- PdAgN2 [R-3m]: DFT-PBEsol (remark: doubtful) intrinsic resistivity at 300 K 125 μΩ·cm
- Cs₃RbPo₂ [P-4m2, tetragonal]: DFT-HSE06 calculated energy band gap 2.1 eV
- AgOs2F12 [P-1], 189Os Mössbauer spectrum: r²SCAN+rVV10 Os isomer shift relative to a ¹⁸⁹Ir source -0.06 mm/s
- Pb₇S₆Se [R-3, rhombohedral]: DFT-PBEsol E_form -0.5 eV/atom
- ZnMoO₄ (zinc molybdate) [P-1, triclinic], (010) slab, top layer half a layer of O, then ZnMoO (out of Zn₂MoO₂), half a layer of O and 3 O, from the bulk band edges: DFT-r2SCAN surface IP 7.7 eV
- MoVS₄ [Cm, monoclinic], isolated sheet, layer number N = 1: DFT (LDA) near-Fermi-level density of states (DOS, window half-width ≈ 0.2 eV) 0.539 states/eV per atom
- MgBe₇O₈(11-20) surface [P3m1, trigonal]: DFT-r2SCAN surface IP 6.8 eV
- Y₂NiGa₇ [P4mm, tetragonal]: DFT-r2SCAN interband contribution to ε2 at 0.5 eV 77, interband contribution to ε2 at 0.75 eV 65, interband contribution to ε2 at 1 eV 43, interband contribution to ε2 at 1.25 eV 42, interband contribution to ε2 at 1.5 eV 36, interband contribution to ε2 at 2 eV 30
- orthoferrite TbFeO₃: r²SCAN+U shifted to the HSE06 gap (remark: 4f levels left out) direct optical absorption onset E_onset at 1 μm⁻¹ 3.73 eV, calculated absorption onset energy minus bandgap 0.09 eV, direct optical absorption onset E_onset at 10 μm⁻¹ 3.95 eV, α_dir(589 nm) 0.00 per μm, ideal solar cell efficiency η (thickness L = 0.5 μm, direct absorption) 0.5 %
- Ca₂V₃O₈ [C2/m, monoclinic]: DFT-HSE06 calculated energy band gap 2.5 eV
- Sn₂Te₂Se [R-3m, rhombohedral], isolated sheet, 2-layer stack: DFT (LDA) energy of cleavage 0.3 J m-2
- Sr5Ge2N6 [C2/c], Sb on Ge's site, in equilibrium with the phases into which the crystal would decompose: r²SCAN with HSE06 band edges (remark: further charges may be stable) defect formation energy of the +1 charge state for EF at the valence band edge 1.79 eV, defect formation energy of the -1 charge state for EF at the valence band edge 5.94 eV
- KBaPS₄ [Pnma, orthorhombic]: r²SCAN+rVV10 effective mass of holes in the b direction 0.54 mₑ, hole effective mass along a 3.0 mₑ, m*h,∥c 7.2 mₑ
- Ag₅Cl₅F₂ [C2/m, monoclinic]: DFT-r2SCAN Ag 4d projected DOS at the Fermi level (states/eV per Ag atom) 0.44, Cl 3p projected DOS at the Fermi level (states/eV per Cl atom) 0.35, F 2p projected DOS at the Fermi level (states/eV per F atom) 0.20
- Cs₃RbNp₂Te₆ [C2/m, monoclinic]: r²SCAN+rVV10 Vzz(Rb) 4.11 ×10²¹ V/m², ηQ(Rb) 0.84, magnitude of CQ(Rb) 13.3 MHz, highest nuclear quadrupole resonance frequency of rubidium 7.37 MHz
- GeSe₂ (germanium diselenide) [I-42d, tetragonal], at 2 GPa: DFT-HSE06 lattice parameter a 5.674 Å, cell length c 9.693 Å, volumetric mass density 4.907 g cm⁻³, mean nearest-neighbour (NN) spacing 2.356 Å, shortest Se–neighbor distance in the first coordination shell 2.356 Å, first-shell Se bond distance (max.) 2.356 Å; vs experimental value: GeSe2 (I-42d) at ambient pressure: a = 5.731, c = 9.691 Å (powder X-ray diffraction); GeSe2 (amorphous) at ambient pressure: density = 4.22 g/cm³
- Ti2Ta5Nb5 [C2/m]: DFT-r2SCAN N(EF) with SOC 1.42 per eV per atom, binding energy per atom relative to free atoms (SOC included) 6.53 eV/atom
- Ni₃Cu₂Zn₂ [C2/m, monoclinic]: DFT-r2SCAN reflectance at 450 nm 56 %, reflectance at 550 nm 61 %, reflectance at 633 nm 64 %, reflectance at 650 nm 64 %
- MnOs₆Al₅ [Cmmm, orthorhombic]: SCAN+rVV10 near-Fermi-level density of states (DOS, window half-width ≈ 0.4 eV) 0.541 states/eV per atom, spin polarization near EF 0.95 %, maximum local spin moment 2.501 Bohr magnetons
- La₅GaSe₈ [I-4, tetragonal]: HSE06 with spin–orbit coupling thermoelectric power of the undoped crystal at 900 K 74 uV/K
- Sr₂BN₂Br [R-3m, rhombohedral]: DFT-r2SCAN E_form -1.6 eV/atom
- La₄AgTe₂Se [P2/m, monoclinic]: r²SCAN+rVV10 Bader volume averaged over Ag sites 37.0 Å^3, Bader volume averaged over La sites 24.7 Å^3, Bader volume averaged over Te sites 41.7 Å^3, Bader volume averaged over Se sites 34.0 Å^3
- RbTl₂AlF₆ [R-3m, rhombohedral]: DFT-HSE06 calculated energy band gap 5.8 eV
- Li₆RuN₄ [P4₂/nmc, tetragonal]: DFT-r2SCAN energy above hull (E_hull) 0.0 meV atom⁻¹, E_coh 3.67 eV/atom, volumetric mass density 3.11 g cm⁻³